Calculations on rock-salt ScSe (Fm-3m) (+1.5% uniaxial strain along [110]) with DFT (PBEsol) yield an average volume per atom of 19.7 Å3/atom. Experimentally, unstrained ScSe (Fm-3m) has a volume of 20.09 Å³/atom (diffraction). Calculations on Ga4As3P (P-43m) with HSE06 hybrid DFT yield a calculated band-gap energy of 1.76 eV. Experimentally, Ga4As3P (alloy, F-43m) has a band gap of 1.72 eV (film, photoluminescence). With DFT (PBE), we obtain for RbCr2O4 (P21/m) a largest atomic magnetic moment of 2.07 μ_B, a μ_0M_s of 0.58 T, a spin polarization ratio at the Fermi energy (absolute value) of 100 % and an E(lowest non-FM order) − E(FM) of 0.0 meV per magnetic atom. Calculations on MgAgAs-type TiPtGe with HSE06 hybrid DFT yield a calculated band-gap energy of 1.63 eV. With PET-OMAD-S (machine-learned potential), we obtain for Ge1 Ni4 Si3 (R3, no. 146) a compression modulus of 169 GPa. Calculations on fluorite-type PtAl2 (Fm-3m) (+0.8% biaxial strain in the (110) plane) with DFT (PBEsol) yield a ρ of 8.011 g cm⁻³, a mean distance to the closest neighbouring atom of 2.554 Å, a minimum distance from Pt to its nearest neighbors of 2.554 Å, a longest center-to-vertex distance in the Pt coordination polyhedron of 2.565 Å and a lattice strain perpendicular to the (110) planes of -0.892 %. In experiments on unstrained PtAl2 (Fm-3m), the density is 7.963 g/cm³ (X-ray). With DFT (PBE), we obtain for a 2D slab of I1 P1 Ti1 (P3m1, no. 156) (1 layer thick) (remark: doubtful: it includes the strain energy of another functional's geometry) an E_f of -0.67 eV atom⁻¹. Calculations on Cs2Sc2SnS6 (P-31m) with DFT (PBE) yield a ρ of 3.54 g cm⁻³, a signed distance to the hull of all other phases (positive above) of 40 meV per atom and an atomization energy per atom of 4.21 eV atom⁻¹. Calculations on Fe2 O5 Pb2 (I4/mmm, no. 139) with r2SCAN+U yield a largest atomic magnetic moment of 3.65 μ_B, a μ_0M_s of 0.00 T and an E(lowest non-FM order) − E(FM) of -280 meV per magnetic atom. Calculations on Cd3 Te4 Zn1 (P-43m, no. 215) with PBEsol+D3(BJ) yield an average volume per atom of 31.8 Å3/atom. With DFT (PBEsol), we obtain for CuAu-ordered GaAlAs2 (P-4m2) (+2.4% biaxial strain in the (110) plane) an average volume per atom of 23.5 Å3/atom. Calculations on Ba4 Li1 O3 (R-3m, no. 166) with r2SCAN meta-GGA yield an average volume per atom of 26.9 Å3/atom. With r2SCAN meta-GGA, we obtain for MnRu2P (Fm-3m) a ρ of 9.47 g cm⁻³, an atomization energy per atom of 5.14 eV atom⁻¹ and an electronic density of states at the Fermi level N(E_F) of 0.587 per eV per atom. Calculations on zinc-blende ZnS (F-43m, no. 216) (at a pressure of 7.5 GPa) with DFT-LDA yield an average volume per atom of 17.4 Å3/atom. Measurements on ZnS (F-43m) at ambient pressure find a volume of 19.84 Å³/atom (diffraction). Calculations on TiTeSe (P3m1) with r2SCAN+D4 yield a net magnetic moment μ of 0.00 μ_B/atom. With r2SCAN+U, we obtain for Mn2 O8 Tc3 (R3m, no. 160) a net magnetic moment μ of 0.00 μ_B/atom. With DFT-LDA, we obtain for barium aluminum tantalate (Ba2AlTaO6) (Fm-3m, no. 225) an average volume per atom of 12.3 Å3/atom. Calculations on Ca4In2Te5 (P-3m1) with HSE06 hybrid DFT yield a calculated minimum direct energy gap of 1.51 eV. With r2SCAN+U, we obtain for O6 Ti2 U1 (C2/m, no. 12) a calculated minimum direct energy gap of 1.44 eV. With PBE+D3(BJ), we obtain for 1T-platinum diselenide (P-3m1, no. 164) ((0001) plane strained biaxially by -4.5%) an average volume per atom of 19.4 Å3/atom. Measurements on unstrained PtSe2 (P-3m1) find a volume of 20.18 Å³/atom (diffraction). Calculations on Th5SbTe4 (I4/m) with r2SCAN, from the optical spectrum yield a Drude plasma frequency of 5.03 eV. With r2SCAN with independent particles and HSE06's gap, at 589 nm, we obtain for Ag1 F6 K1 Mg2 (P4/mmm, no. 123) a Δn at 589 nm (for hν < direct E_g) of 0.002 and a refractive index n at 589 nm (below the direct band gap) of 1.49. Calculations on rock-salt lead sulfide ((001) plane strained biaxially by +1.5%) with DFT (PBEsol) yield a total energy per atom referenced to zero strain of 5.332 meV per atom and a mean in-plane stress σ_∥ (positive = tensile) of 2.191 GPa. With r2SCAN meta-GGA, we obtain for Cu4 Mg1 Sc1 Si4 (P4/mmm, no. 123) (without spin polarization) a ρ of 4.93 g cm⁻³, an atomization energy per atom of 4.30 eV atom⁻¹ and an electronic density of states at the Fermi level N(E_F) of 0.25 per eV per atom.